Measured properties

compound	unit cell volume (experimental) [Å³]
FeSe (tetragonal anti-PbO type, P4/nmm, Z = 2, powder)	79